DFT results

Crystal  Space group  measured  Functional  Result
Mg3MnCo8  R3m  -  r²SCAN  field gradient Vzz (Mn) -0.45 ×10²¹ V/m²; field gradient's asymmetry (Mn) 0.00; quadrupole coupling size (Mn) 3.56 MHz; highest NQR line (Mn) 1.07 MHz
SrLaRh2Ga4  Amm2  -  r²SCAN  field gradient Vzz (Sr) -6.50 ×10²¹ V/m²; field gradient's asymmetry (Sr) 1; quadrupole coupling size (Sr) 47.9 MHz; highest NQR line (Sr) 7.30 MHz; field gradient Vzz (La) 9.39 ×10²¹ V/m²; field gradient's asymmetry (La) 0.46
orthorhombic Ti3AuO  #63  -  r²SCAN  field gradient Vzz (O) -1.02 ×10²¹ V/m²; field gradient's asymmetry (O) 0.16; quadrupole coupling size (O) 0.629 MHz; highest NQR line (O) 0.188 MHz
orthorhombic SrMnPu2N4  #63  -  r²SCAN  field gradient Vzz (Sr) -3.75 ×10²¹ V/m²; field gradient's asymmetry (Sr) 0.19; quadrupole coupling size (Sr) 27.7 MHz; highest NQR line (Sr) 4.60 MHz; field gradient Vzz (Mn) -3.13 ×10²¹ V/m²; field gradient's asymmetry (Mn) 0.87
SbNS  P21/c  -  r2SCAN+rVV10  field gradient Vzz (Sb) -31.1 ×10²¹ V/m²; field gradient's asymmetry (Sb) 0.64; quadrupole coupling size (Sb) 409 MHz; highest NQR line (Sb) 115 MHz; field gradient Vzz (N) -11.4 ×10²¹ V/m²; field gradient's asymmetry (N) 0.02
Zr3RuN  Cmcm  -  r²SCAN  field gradient Vzz (Ru) 7.08 ×10²¹ V/m²; field gradient's asymmetry (Ru) 0.79; quadrupole coupling size (Ru) 78.8 MHz; highest NQR line (Ru) 21.6 MHz; field gradient Vzz (N) 0.54 ×10²¹ V/m²; field gradient's asymmetry (N) 0.76
tetragonal LaRu2As2  #129  -  r²SCAN  field gradient Vzz (La) -0.48 ×10²¹ V/m²; field gradient's asymmetry (La) 0.00; quadrupole coupling size (La) 2.37 MHz; highest NQR line (La) 0.508 MHz
hexagonal TiCo2  #194  -  r²SCAN  field gradient Vzz (Ti) 0.12 ×10²¹ V/m²; field gradient's asymmetry (Ti) 0.00; quadrupole coupling size (Ti) 0.723 MHz; highest NQR line (Ti) 0.155 MHz
Na4OAt2  I4/mmm  -  r2SCAN+rVV10  field gradient Vzz (O) -0.53 ×10²¹ V/m²; field gradient's asymmetry (O) 0.00; quadrupole coupling size (O) 0.329 MHz; highest NQR line (O) 0.099 MHz; field gradient Vzz (At) 1.47 ×10²¹ V/m²; field gradient's asymmetry (At) 0.00
monoclinic CaMgSi2O6  #15  field gradient asymmetry = 0.75 (for Mg, by magic-angle-spinning NMR, on a powder)  r²SCAN  field gradient Vzz (Ca) 2.96 ×10²¹ V/m²; field gradient's asymmetry (Ca) 0.26; quadrupole coupling size (Ca) 2.92 MHz; highest NQR line (Ca) 0.621 MHz; field gradient Vzz (Mg) -3.72 ×10²¹ V/m²; field gradient's asymmetry (Mg) 0.16
rhombohedral As3Se2  #166  -  r2SCAN+rVV10  field gradient Vzz (Se) 5.78 ×10²¹ V/m²; field gradient's asymmetry (Se) 0.00
rhombohedral Ba5H4S2  #166  -  r2SCAN+rVV10  field gradient Vzz (S) -0.26 ×10²¹ V/m²; field gradient's asymmetry (S) 0.00; quadrupole coupling size (S) 0.437 MHz; highest NQR line (S) 0.218 MHz
monoclinic ordered ScGe0.5Si0.5  #11  -  r²SCAN  field gradient Vzz (Ge) -6.62 ×10²¹ V/m²; field gradient's asymmetry (Ge) 0.27; quadrupole coupling size (Ge) 31.4 MHz; highest NQR line (Ge) 5.20 MHz; field gradient Vzz (Si) -3.04 ×10²¹ V/m²; field gradient's asymmetry (Si) 0.25
MnFe3Si4  R3  -  r²SCAN  field gradient Vzz (Mn) -0.79 ×10²¹ V/m²; field gradient's asymmetry (Mn) 0.00; quadrupole coupling size (Mn) 6.31 MHz; highest NQR line (Mn) 1.89 MHz; field gradient Vzz (Fe) -1.64 ×10²¹ V/m²; field gradient's asymmetry (Fe) 0.24
monoclinic Ta3VO8  #8  -  r2SCAN+U  field gradient Vzz (V) 0.80 ×10²¹ V/m²; field gradient's asymmetry (V) 0.71; quadrupole coupling size (V) 1.00 MHz; highest NQR line (V) 0.203 MHz
eriochalcite (CuCl2·2H2O)  -  -  r2SCAN+U+rVV10  field gradient Vzz (Cl) 8.87 ×10²¹ V/m²; field gradient's asymmetry (Cl) 0.38; quadrupole coupling size (Cl) 17.5 MHz; highest NQR line (Cl) 8.97 MHz
trigonal TlHgScCl6  #163  -  r2SCAN+rVV10  field gradient Vzz (Tl) -1.37 ×10²¹ V/m²; field gradient's asymmetry (Tl) 0.00; field gradient Vzz (Sc) -0.39 ×10²¹ V/m²; field gradient's asymmetry (Sc) 0.00; quadrupole coupling size (Sc) 2.08 MHz; highest NQR line (Sc) 0.446 MHz
orthorhombic Y11Co4Al9  #65  -  r²SCAN  field gradient Vzz (Co) 8.60 ×10²¹ V/m²; field gradient's asymmetry (Co) 0.56; quadrupole coupling size (Co) 87.3 MHz; highest NQR line (Co) 18.1 MHz
orthorhombic CsCeZnS3  #63  -  r2SCAN+rVV10  field gradient Vzz (Cs) 4.56 ×10²¹ V/m²; field gradient's asymmetry (Cs) 0.77; quadrupole coupling size (Cs) 0.378 MHz; highest NQR line (Cs) 0.076 MHz; field gradient Vzz (Zn) -5.26 ×10²¹ V/m²; field gradient's asymmetry (Zn) 0.02
Fr2NaBiI6  Fm-3m  -  r2SCAN+rVV10  field gradient Vzz (Fr) 0.00 ×10²¹ V/m²; field gradient Vzz (Na) 0.00 ×10²¹ V/m²; field gradient Vzz (Bi) 0.00 ×10²¹ V/m²; field gradient Vzz (I) 35.8 ×10²¹ V/m²; field gradient's asymmetry (I) 0.00; quadrupole coupling size (I) 595 MHz
tetragonal Ag5CoF8  #82  -  r2SCAN+U  field gradient Vzz (Co) 9.66 ×10²¹ V/m²; field gradient's asymmetry (Co) 0.00; quadrupole coupling size (Co) 98.1 MHz; highest NQR line (Co) 21.0 MHz
monoclinic Sc2Hf4In3N3  #15  -  r²SCAN  field gradient Vzz (Sc) 1.72 ×10²¹ V/m²; field gradient's asymmetry (Sc) 0.23; quadrupole coupling size (Sc) 9.14 MHz; highest NQR line (Sc) 1.95 MHz
monoclinic Mg2ZnInGa  #11  -  r²SCAN  field gradient Vzz (Zn) 2.07 ×10²¹ V/m²; field gradient's asymmetry (Zn) 0.44; quadrupole coupling size (Zn) 6.11 MHz; highest NQR line (Zn) 1.77 MHz; field gradient Vzz (In) 11.4 ×10²¹ V/m²; field gradient's asymmetry (In) 0.53
AgGaAl  C2/m  -  r²SCAN  field gradient Vzz (Al) -1.31 ×10²¹ V/m²; field gradient's asymmetry (Al) 0.04; quadrupole coupling size (Al) 4.66 MHz; highest NQR line (Al) 1.40 MHz
RbAg2PSe4  I-42m  -  r2SCAN+rVV10  field gradient Vzz (Rb) 0.45 ×10²¹ V/m²; field gradient's asymmetry (Rb) 0.00; quadrupole coupling size (Rb) 1.47 MHz; highest NQR line (Rb) 0.733 MHz; field gradient Vzz (Ag) 7.77 ×10²¹ V/m²; field gradient's asymmetry (Ag) 0.00
SrSn  Cmcm  -  r²SCAN  field gradient Vzz (Sn) -18.0 ×10²¹ V/m²; field gradient's asymmetry (Sn) 0.61
monoclinic Ba6As2O  #14  -  r2SCAN+rVV10  field gradient Vzz (As) 4.56 ×10²¹ V/m²; field gradient's asymmetry (As) 0.99; quadrupole coupling size (As) 34.3 MHz; highest NQR line (As) 19.8 MHz; field gradient Vzz (O) 1.18 ×10²¹ V/m²; field gradient's asymmetry (O) 0.61
orthorhombic SrMgIn4  #71  -  r²SCAN  field gradient Vzz (Sr) 1.95 ×10²¹ V/m²; field gradient's asymmetry (Sr) 0.41; quadrupole coupling size (Sr) 14.4 MHz; highest NQR line (Sr) 2.36 MHz; field gradient Vzz (Mg) 1.05 ×10²¹ V/m²; field gradient's asymmetry (Mg) 1
orthorhombic TiFeP  #62  -  r²SCAN  field gradient Vzz (Ti) -1.18 ×10²¹ V/m²; field gradient's asymmetry (Ti) 0.72; quadrupole coupling size (Ti) 7.08 MHz; highest NQR line (Ti) 1.43 MHz; field gradient Vzz (Fe) 0.76 ×10²¹ V/m²; field gradient's asymmetry (Fe) 0.68
orthorhombic KMnZrSe3  #63  -  r2SCAN+rVV10  field gradient Vzz (K) 0.58 ×10²¹ V/m²; field gradient's asymmetry (K) 0.70; quadrupole coupling size (K) 0.843 MHz; highest NQR line (K) 0.455 MHz; field gradient Vzz (Mn) -3.32 ×10²¹ V/m²; field gradient's asymmetry (Mn) 0.29
orthorhombic CaAgIn2  #63  -  r²SCAN  field gradient Vzz (Ca) 1.25 ×10²¹ V/m²; field gradient's asymmetry (Ca) 0.48; quadrupole coupling size (Ca) 1.23 MHz; highest NQR line (Ca) 0.258 MHz; field gradient Vzz (Ag) -2.88 ×10²¹ V/m²; field gradient's asymmetry (Ag) 0.43
tetragonal Rb2KZnBr5  #140  -  r2SCAN+rVV10  field gradient Vzz (Rb) -3.91 ×10²¹ V/m²; field gradient's asymmetry (Rb) 0.17; quadrupole coupling size (Rb) 12.6 MHz; highest NQR line (Rb) 6.35 MHz; field gradient Vzz (K) -0.55 ×10²¹ V/m²; field gradient's asymmetry (K) 0.00